We ran optB86b-vdW on ZrTaS3Te [P3m1] (cell parameters taken from TaMoS3Te) and found that its DOS near EF (about ±0.2 eV) is 1.010 states/eV per atom. We ran r2SCAN+D3(BJ)-ATM on Mg6GeO8 [Fm-3m] and found that its volume is 9.7 Å³/atom. When CB electrons in RbSb2Se4 [P-1] is calculated with HSE06 with spin–orbit coupling, the thermopower S with 1e+18 carriers/cm³ at 900 K is -682 uV/K, the thermopower S with 1e+19 carriers/cm³ at 900 K is -485 uV/K, the thermopower S with 1e+20 carriers/cm³ at 900 K is -291 uV/K and the thermopower S with 1e+21 carriers/cm³ at 900 K is -125 uV/K. We ran HSE on a vacant I site (VI) in Mg8B5N10I [Imma] and found that its (+1/0) donor level above the valence band is 3.07 eV, its (+1/0) donor level below the conduction band is 0.86 eV, its (0/-1) acceptor level above the valence band is 3.89 eV and its (0/-1) acceptor level below the conduction band is 0.04 eV. We ran r2SCAN+rVV10 on ZrHf2S4Te2 [P3m1] and found that its wavenumber of the lowest-lying optical phonon at the Brillouin zone centre (negative if imaginary) is 18.27 cm-1. When BaZnO2 (10-10)/Rb2PtCl6 (111) is calculated with r2SCAN+rVV10, the work of separation (WoS) is 0.468 J m-2, the minimum distance across the interface d_min is 2.54 Å and the potential step due to the interface dipole is -0.532 eV. When bismuth fluoride [Cmcm] is calculated with HSEsol, the onset energy of strong light absorption (abs. coeff. 10/μm) is 6.641 eV and the k (589 nm) is 0.000. When TiH2 on top of SiGe (110) is calculated with r²SCAN, the energy per unit interface area is 1.01 J m-2. When CuLaF6 [R-3m] is calculated with PBEsol+DMFT, the calculated E_gap is 4.68 eV. We ran r²SCAN on SnRh2Ca5 [I4/mcm] and found that its wavelength of the reflectance dip is 510 nm and its reflectivity at the bottom of the spectral dip is 48 %. We ran r2SCAN shifted to the HSE06 gap on Sr2Pb2HoCu3O8 [P4/mmm] and found that its long-wavelength index of refraction is 2.44, its high-frequency relative permittivity is 5.96, its n at 589 nm is 2.71, its double refraction at long wavelengths is 0.181, its optical anisotropy Δn (589 nm) is 0.315 and its absorption threshold for vertical transitions at α = 1 μm⁻¹ is 2.26 eV. We ran r²SCAN on a (11-20)-oriented surface of Rh6SrSiAs3 [P-6m2] (As termination above 2 Rh) and found that its isotropic surface stress f (tensile positive) is 2.1 N/m. We ran r²SCAN on TmNiSi2 [Cmcm] and found that its reflectance at 450 nm is 46 %, its reflectance at 550 nm is 50 %, its reflectance at 633 nm is 46 % and its reflectance at 650 nm is 45 %. We ran r2SCAN+U on CrErO4 [I4_122] and found that its 5d-projected electron count per Er site in the occupied bands is 1.1, its occupied Er 5d band centre relative to the VBM is -4.70 eV, its 3d-projected electron count per Cr site in the occupied bands is 3.9, its occupied Cr 3d band centre relative to the VBM is -4.98 eV, its 2p-projected electron count per O site in the occupied bands is 4.8 and its occupied O 2p band centre relative to the VBM is -4.09 eV. We ran r2SCAN+rVV10 on ZrO2-La2O3-SiO2-TiO2 glass (molar ratio 41.4:14.9:29.9:13.8) (remark: a learned potential made the glass) and found that its specific mass is 4.81 g/cc. When GaZn3ScSe6 [R3m] is calculated with DFT-LDA (remark: doubtful: it includes the strain energy of another functional's geometry), the enthalpy of formation is -0.82 eV atom⁻¹. When lead tetrafluoride [I4/mmm] is calculated with r2SCAN+rVV10, the monolayer electron affinity χ is 7.54 eV, the single-layer thickness (outermost atoms, center to center) is 3.90 Å, the strain ε of the layer when freed from the bulk is 0.9 %, the repeat distance per layer in the bulk is 3.86 Å and the shortest interlayer contact is 2.85 Å. When BaVN2 [Cmce] is calculated with r²SCAN, the electron Fröhlich parameter αe is 1.19, the binding energy of the electron polaron is 36 meV, the Frohlich coupling strength for holes is 0.930, the polaronic binding energy of a hole is 28 meV, the hole effective mass including the polaron correction is 1.7 m_e and the average LO phonon energy is 29 meV. When ZrNi3 (10-10)/GaSe (0001) [P6_3/mmc] is calculated with r2SCAN+rVV10 (remark: this method failed a lab check: work of separation), the work of separation (WoS) is 0.92 J m-2. When BiIn4As3 [P-43m] is calculated with r2SCAN+rVV10, the bulk elastic modulus is 53 GPa. We ran r²SCAN on FeY2Ge4 [Amm2] and found that its net spin moment is 0.00 μB/atom. We ran r2SCAN+D4 on thenardite (anhydrous sodium sulfate) and found that its unit-cell edge length a is 5.832 Å, its b lattice parameter is 9.674 Å and its c is 12.228 Å. In the lab, it shows a = 5.868, b = 9.829, c = 12.302 Å (diffraction, on the paper's own axes). When a self-trapped electron in Rb2YScTe4 [P2/m] is calculated with r2SCAN+rVV10 (remark: no self-trapped carrier was found), the energy gain upon self-trapping is 0.00 eV. We ran r²SCAN on the (100) surface of Ag2NiCr2S6 [C2/m] (ending in S over 2 S) and found that its energy of occupied surface states above the valence band maximum is 0.14 eV and its isotropic surface stress f (tensile positive) is 0.3 N/m. When Nb6MnCs2Cl18 [R-3] is calculated with r2SCAN+U, the net spin moment is 0.19 μB/atom. When Zr3PdPt2ZnAl2 [Amm2] is calculated with r²SCAN, the plasma frequency ωp is 3.40 eV, the root-mean-square Fermi velocity is 3.73 ×10⁵ m/s, the resistivity–mean free path product (ρλ) is 19.4 ×10⁻¹⁶ Ω m², the ħω_p,min is 1.30 eV, the maximum Drude plasma frequency is 5.42 eV and the resistivity scaling figure of merit ρλ for the best axis is 8.67 ×10⁻¹⁶ Ω m². We ran r2SCAN with spin–orbit coupling on CB electrons in VMgBiO5 [P2_1/c] (remark: The electrons are so heavy that they may hop rather than move in bands, which the calculation assumes) and found that its thermopower S with 1e+18 carriers/cm³ at 300 K is -724 uV/K, its thermopower S with 1e+19 carriers/cm³ at 300 K is -525 uV/K, its thermopower S with 1e+20 carriers/cm³ at 300 K is -328 uV/K and its thermopower S with 1e+21 carriers/cm³ at 300 K is -134 uV/K. When hole transport in CdHgTe2 [Cm] is calculated with HSE06 with spin–orbit coupling, the peak thermoelectric power factor per relaxation time at 300 K is 4.4 ×10¹⁰ W/(m K² s), the peak thermoelectric power factor per relaxation time at 600 K is 13 ×10¹⁰ W/(m K² s) and the peak thermoelectric power factor per relaxation time at 900 K is 24 ×10¹⁰ W/(m K² s). We ran r2SCAN+SOC on BiCdInBr4Cl2 [C2] and found that its enthalpy of formation is -1.02 eV atom⁻¹. We ran HSE06 with spin–orbit coupling on holes in Ce(AsO4)F [Pnma] and found that its thermopower S with 1e+18 carriers/cm³ at 300 K is 620 uV/K, its thermopower S with 1e+19 carriers/cm³ at 300 K is 423 uV/K, its thermopower S with 1e+20 carriers/cm³ at 300 K is 231 uV/K and its thermopower S with 1e+21 carriers/cm³ at 300 K is 79 uV/K. When Mo3VTi [Cmcm] is calculated with r²SCAN, the reflectance at 450 nm is 59 %, the reflectance at 550 nm is 62 %, the reflectance at 633 nm is 63 % and the reflectance at 650 nm is 63 %. When SrB6O4N4 [C2/c] is calculated with HSE, the volume is 10.8 Å³/atom.